Crystal; Space group; System; Functional; Remark; net magnetization [μB per atom]; measured
monoclinic nickel tetrachloroaluminate; C2/c; -; r²SCAN+U+rVV10; -; 0.0; -
hexagonal V4C2SbAs; P-6m2; -; r2SCAN; -; 0.0; -
triclinic ZnPuF6·3H2O; P-1; -; r²SCAN+U; -; 0.2; -
cubic Re25Ge4; I-43m; -; r2SCAN; -; 0.0; -
orthorhombic Zn2AlO2(AsO4); Aem2; -; r²SCAN+rVV10; -; 0.0; -
monoclinic YMn5Al7; Cm; -; r2SCAN; -; 0.0; -
YGa2; P42/mmc; -; r2SCAN; -; 0.0; -
K3SrF5; Cmcm; -; r2SCAN; -; 0.0; -
rhombohedral Ca2Mn2Ni15; R-3m; -; r2SCAN; -; 0.9; -
Mg4Cd4Zn7GeSe16; P-4; -; HSEsol; -; 0.0; -
orthorhombic Mn2FeSi; Pmmm; -; r2SCAN; -; 0.0; -
hexagonal close-packed palladium; -; -; r2SCAN; -; 0.4; -
Mn2NiAuN; P4/mmm; -; r2SCAN; -; 0.0; -
CaSc3; P-6m2; -; r2SCAN; -; 0.0; -
Sr6Ga2Al; Immm; -; r2SCAN; -; 0.0; -
olivine-type magnesium thioaluminate; -; -; r²SCAN+rVV10; -; 0.0; -
MnCoB2; Pmc21; at 6 GPa; PBEsol; -; 0.5; Co0.5Mn0.5B (alloy, Pnma) at ambient pressure: saturation moment per atom 0.4245 μB (VSM)
trigonal Y2ScS3; P-3m1; -; PBEsol; -; 0.0; -
monoclinic CoAuSb6; C2/m; -; r²SCAN+rVV10; -; 0.1; -
trigonal Cr2WSe5; P3m1; -; r²SCAN+rVV10; the magnetic order is undecided; 0.8; -
trigonal HfZrFe4; P-3m1; -; r2SCAN; -; 1.2; -
tetragonal ScNbFe2SiP; P4/nmm; -; r2SCAN; -; 0.0; -
orthorhombic Mn3FeSiB4; Immm; -; r2SCAN; -; 0.0; -
hexagonal ZrNi3Ga2; P63/mmc; -; r2SCAN; -; 0.0; -